First-principles data

| formula | symmetry | system | theory | remark | result | lab value |
|---|---|---|---|---|---|---|
| Sr3GeO5 | P4/ncc | O vacancy, site 4c at 0.25 0.25 0.21 | r²SCAN with HSE06 band edges | further charges may be stable | transition level above valence band (+2/+1) 2.91 eV; transition level below conduction band (+2/+1) 1.72 eV; transition level above valence band (+1/0) 4.09 eV; transition level below conduction band (+1/0) 0.54 eV | - |
| Sr2CdH4F2 | I4/mmm | - | DFT (r2SCAN) | - | density 4.53 g/cm³; energy above competing phases 86 meV/atom; cohesive energy 3.30 eV/atom | - |
| AlCr₂V₆ | C2/m | - | DFT (r2SCAN) | - | elastic constant (C44) 69.6 GPa; elastic constant (C55) 68.8 GPa; elastic constant (C66) 66.5 GPa; elastic constant (C15) -7.9 GPa; elastic constant (C25) 8.8 GPa; elastic constant (C35) 15.9 GPa | - |
| fluorite zirconium oxide | - | - | r²SCAN+D3(BJ) | without LO-TO splitting | highest zone-center phonon frequency 580 cm-1 | ZrO2 (monoclinic, P21/c): highest zone-centre phonon = 757 cm⁻¹ (highest Raman-active mode, Raman spectroscopy) |
| In₄Ca₂O₇N | P1 | middle one of the dopant pairs | MACE-MPA-0+D3(BJ) (machine-learned potential) | - | interaction energy of the pair (negative for attraction) 0.484 eV | - |
| PdRuScY | F4̄3m | - | DFT (r2SCAN) | - | formation energy -0.7 eV/atom | - |
| SnIn₅Sb₃Te | P1 | - | hybrid DFT (HSE06) | - | formation energy -0.2 eV/atom | - |
| nickel monosilicide | P4/nmm | - | hybrid DFT (HSE06) | - | volume 11 Å³/atom | NiSi (Pnma): volume = 12.10 Å³/atom (diffraction) |
| Zn₄Ni | I4/m | - | DFT (r2SCAN) | - | quadrupole coupling size (Zn) 8.27 MHz; highest NQR line (Zn) 2.24 MHz | - |
| magnesium diarsenate | C2/m | under an applied pressure of 15 GPa | DFT (r2SCAN) | - | lowest optical phonon at the zone centre (negative if imaginary) -119.1 cm⁻¹ | - |
| AgPdSr₂N | P4/mmm | - | DFT (r2SCAN) | - | wavelength (dip in reflectance) 650 nm; reflectance (dip in reflectance) 40 % | - |
| Mn₃Li₂SbO₈ | P1̄ | - | r²SCAN+U | - | volume 11 Å³/atom | - |
| CuHoGe | P6₃mc | - | DFT (r2SCAN) | - | quadrupole coupling size (Ge) 16.9 MHz; highest NQR line (Ge) 2.82 MHz | - |
| CuK₂P₂O₇ | Pnma | - | DFT (r2SCAN) | - | volume 15 Å³/atom | CuK2P2O7 (P-421m): volume = 14.76 Å³/atom (100 K, diffraction) |
| anatase TiO2 | I41/amd | - | r²SCAN+rVV10 | - | shear modulus 62 GPa; Young's modulus 169 GPa | TiO2 (phase not stated): shear modulus = 111 GPa, Young's modulus = 282 GPa (bulk) |
| SnZnAg₂STe₃ | Cm | - | PET-OMat-S (machine-learned potential) | - | lowest optical phonon at the zone centre (negative if imaginary) 33.80 cm⁻¹ | - |